DFT results

Ba2LaAu6 (P6/mmm, no. 191) by DFT-r2SCAN => stiffness coefficient c11 106 GPa, stiffness coefficient c12 83.1 GPa, stiffness coefficient c13 38.6 GPa, stiffness coefficient c33 60.3 GPa, stiffness coefficient c44 18.3 GPa
dysprosium vanadate (I41/amd, no. 141) by DFT-r2SCAN => bulk modulus 145 GPa; vs measured: bulk modulus = 118 GPa (powder, high-pressure X-ray diffraction in boron nitride)
CaNbRh (P4/nmm, no. 129), Ba substitutional on Ca (Ba_Ca), substituted fraction x = 1/8 by DFT (LDA) (remark: doubtful: it includes the strain energy of another functional's geometry) => substitution energy E_sub 0.69 eV
chalcopyrite-type CuPN2 by full matrix elements in PBEsol, on HSE06's bands => electron mobility calculated with full electron–phonon matrix elements 700 cm2/V·s, full-matrix-element hole mobility 15 cm2/V·s
CoO2 (C2/m) by r²SCAN+U+rVV10 => band gap pressure coefficient -31.5 meV/GPa, calculated band gap volume deformation potential 1.50 eV, calculated change in the smallest direct energy gap per unit volumetric strain 0.71 eV, logarithmic volume derivative of the magnetic moment 0.25, inverse volume compressibility 47.6 GPa
CaMgCo2Si2 (P-3m1, no. 164), pressure: 6 GPa by DFT-PBEsol => volume 14.8 Å^3/atom
Sr3V2H2O5 (Immm, no. 71) by DFT-r2SCAN => largest magnetic moment from the spin density integrated over an atomic sphere 1.27 Bohr magnetons
Zr3Ru2Ga4 (C2/m, no. 12) by DFT-r2SCAN => Ga 4p electron count per atom (filled states) 2.3, Ga 4p-band center vs. EF (occupied states) -2.88 eV
4H-silicon carbide (P63mc, no. 186), P–F defect pair (P_C–F_i) by DFT-r2SCAN (remark: P_C–F_i(+2) is lower with its parts further apart) => trap level Et − Ev (+2/0) 0.12 eV
(NH4)2Zn5(HPO3)6·4H2O (P-1, no. 2) by r²SCAN+rVV10 => conduction-band effective mass 1.30 m_0
Al0.3125In0.6875As/Al0.4375In0.5625As heterostructure on GaSb(001) by HSE06 + spin-orbit coupling => electron barrier from Al0.3125In0.6875As into Al0.4375In0.5625As 0.155 eV, hole barrier from Al0.3125In0.6875As into Al0.4375In0.5625As 0.0285 eV, calculated bandgap of Al0.3125In0.6875As 0.704 eV, calculated bandgap of Al0.4375In0.5625As 0.887 eV
Pb3SnO6 (R-3, no. 148), pressure: 3 GPa by PET-OMat-S (machine-learned potential) => minimum optical phonon frequency ω_min at the Γ point (imaginary modes negative) 58.44 1/cm
CeO2(111) (Fm-3m)/YOF(0001) (R-3m) by r²SCAN+rVV10 with HSE06 band edges => hole barrier from CeO2 into YOF -0.36 eV, electron barrier from YOF into CeO2 -3.55 eV
Cu3GeN (Pm-3m, no. 221) by PET-OMat-S (machine-learned potential) => longitudinal wave speed cL in a polycrystal 4.606 km/s, transverse wave speed cT in a polycrystalline solid 1.776 km/s, Debye temperature (elastic) 257.3 K
BaPd3Ga2 (P6/mmm, no. 191) by DFT-PBEsol => bulk resistivity × MFP, basal plane 49.89 10⁻¹⁶ Ω m², ρ × λ parallel to the c axis 9.019 10⁻¹⁶ Ω m², polycrystalline Poisson's ratio ν (Hill average) 0.306, longitudinal wave speed cL in a polycrystal 4.420 km/s, transverse wave speed cT in a polycrystalline solid 2.336 km/s, Debye temperature (elastic) 293.0 K
NbAu2(10-10) (P6/mmm) on a Pr2O2S(01-11) (P-3m1) substrate by r²SCAN+rVV10 with HSE06 band edges (remark: this method failed a lab check: a barrier's change between two metals on one substrate; 4f levels left out) => Ec − EF at the interface 0.699 eV, EF − Ev at the interface 3.18 eV
TiSi2O6 (C2/c), at 600 K by DFT-r2SCAN => a-axis phonon thermal conductivity κph 4.5 W/(m·K), lattice thermal conductivity κl in the b direction 4.5 W/(m·K), lattice thermal conductivity κl in the c direction 6.7 W/(m·K)
ordered Mg0.25Zn0.75Se (I-42m, no. 121) by DFT-r2SCAN => specific heat (300 K) 0.352 J g⁻¹ K⁻¹
α-tin monoxide (P4/nmm, no. 129), K–vacancy defect pair (K_Sn–Va_Sn) by DFT-r2SCAN => lowest calculated energy vs. the NN pair (charge -3, separation 4.94 Å) 0.14 eV
Pd3Zn (I4/mmm, no. 139) by DFT-r2SCAN => ε2 at 0.5 eV excluding the intraband (Drude) term 67, ε2 at 0.75 eV excluding the intraband (Drude) term 38, ε2 at 1 eV excluding the intraband (Drude) term 32, ε2 at 1.25 eV excluding the intraband (Drude) term 29, ε2 at 1.5 eV excluding the intraband (Drude) term 27, ε2 at 2 eV excluding the intraband (Drude) term 23
Ti2GeN (P63/mmc, no. 194) by DFT-r2SCAN => bulk modulus 180 GPa
Ti2AgAl3 (Cmmm, no. 65) by DFT-r2SCAN => volume 16.0 Å^3/atom
(001)-oriented KMg2Al3Si2O10F2 surface (C2, no. 5) by DFT-r2SCAN => γ_surf 0.32 J m⁻²
Ca2CoNpO6 (P21/c, no. 14) by r²SCAN+U => E_above_hull 27 meV atom⁻¹, ρ 6.19 g/cm^3
M'-type yttrium tantalate, shear strain of +3.6% between the [010] and [001] directions by MGGAC => hole effective mass (harmonic mean over directions) 1.992 m_0
SrZnO2 (P3121) by DFT-r2SCAN => magnitude of the Zn quadrupole coupling constant 17.3 MHz, max. NQR freq. (Zn) 4.97 MHz, EFG tensor eigenvalue Vzz for O 6.17 ×10²¹ V/m², EFG asymmetry parameter η at the O site 0.25, magnitude of the O quadrupole coupling constant 3.82 MHz, max. NQR freq. (O) 1.13 MHz
Ca3PdSn3 (C2/m, no. 12) by DFT-r2SCAN => 3d-projected local density of states at the Fermi level per eV per calcium atom 0.22, 4d-projected local density of states at the Fermi level per eV per palladium atom 0.21, 5s-projected local density of states at the Fermi level per eV per tin atom 0.017, 5p-projected local density of states at the Fermi level per eV per tin atom 0.33
cesium tetrabromomanganate(II) (Pnma, no. 62), (100) face, top layer Cs, then 2 Br, Br, Mn and Cs, from the bulk band edges by r²SCAN+U+rVV10 => surface IP 6.09 eV
Ca2ScRuO6 (P21/c, no. 14) by DFT-r2SCAN => Weiss temperature θW -217 K
RbPtP (P-6m2) by r²SCAN+rVV10 => reflectance at 450 nm 56 %, reflectance at 550 nm 60 %, reflectance at 633 nm 58 %, reflectance at 650 nm 57 %
Co2Al9 (P21/c, no. 14) by DFT-r2SCAN (remark: metallic, and in good metals electrons carry most of the heat) => electronic thermal conductivity κe at 300 K estimated using the Wiedemann-Franz law 26 W/(m·K), ratio of bulk modulus to shear modulus 1.40, compressional wave velocity 7.81 km/s, transverse sound velocity 4.72 km/s, average sound velocity 5.22 km/s, Debye temperature 635 K, κ_min 1.6 W/(m·K)
rock salt rubidium fluoride, r²SCAN-relaxed geometry by B3LYP => calculated VBM–CBM gap 7.87 eV; vs measured: band gap = 10.0 eV (cubic NaCl)